What is the ionization energy of uranium? It is 6.19 eV. The element neptunium has an ionization energy of 6.27 eV. Plutonium has an ionization energy of 6.03 eV. The element americium has an ionization energy of 5.97 eV. The measured ionization energy of Cm is 5.99 eV. What is the ionization energy of Bk? It is 6.20 eV. Tables give the ionization energy of Cf as 6.28 eV. The element Es has an ionization energy of 6.37 eV. The measured ionization energy of No is 6.63 eV. Tables give the ionization energy of Lr as 4.96 eV.